Calculated properties

r2SCAN meta-GGA run on ordered FeNi2Mg0.5Hg0.5N (I4/mmm) finished: mean atomic volume = 11.4 A^3/atom
r2SCAN meta-GGA run on VNi3 (Pmmn) finished: mean atomic volume = 10.9 A^3/atom [measured: VNi3 (I4/mmm): volume 11.31 Å³/atom (diffraction)]
sX-LDA run on diyttrium triselenide (P-3m1) finished: mean atomic volume = 25.5 A^3/atom
r2SCAN meta-GGA run on La2CoC (Immm) finished: mean atomic volume = 24.7 A^3/atom
GFN1-xTB (tight binding) run on GaAl2PAs2 (Imm2) finished: mean atomic volume = 22.1 A^3/atom
DFT-LDA run on Hf6CoGa2 (P-62m) finished: mean atomic volume = 18.1 A^3/atom
DFT (PBEsol) run on ordered Zr1.5Ti1.5Ir (R32) finished: mean atomic volume = 17.2 A^3/atom
PET-OMAD-S (machine-learned potential) run on CrB-type calcium monosilicide finished: mean atomic volume = 23.0 A^3/atom [measured: volume 24.22 Å³/atom (diffraction)]
r2SCAN+rVV10 run on La2CuBi4 (P-4m2) finished: mean atomic volume = 29.5 A^3/atom
r2SCAN meta-GGA run on AgCu4CoSn2 (Pmm2), -2% biaxial strain parallel to (010) finished: mean atomic volume = 14.8 A^3/atom
r2SCAN meta-GGA run on Be3CrN4 (P-43m) finished: mean atomic volume = 8.1 A^3/atom
SevenNet-0 (machine-learned potential) run on BaSrB2S5 (P1) finished: mean atomic volume = 27.7 A^3/atom
MACE-MPA-0 (machine-learned potential) run on ordered SbP0.75As1.25Al (Cm) finished: mean atomic volume = 26.7 A^3/atom
r2SCAN meta-GGA run on CoWF6 (R-3) finished: mean atomic volume = 13.1 A^3/atom
revPBE+D3 run on gamma-CuTi-type TiAg finished: mean atomic volume = 16.2 A^3/atom [measured: TiAg (P4/mmm): volume 17.17 Å³/atom (diffraction)]
DFT-LDA run on wurtzite cadmium monoxide, +3% biaxial strain parallel to (10-10) finished: mean atomic volume = 16.0 A^3/atom [measured: unstrained CdO (Fm-3m): volume 12.94 Å³/atom (diffraction)]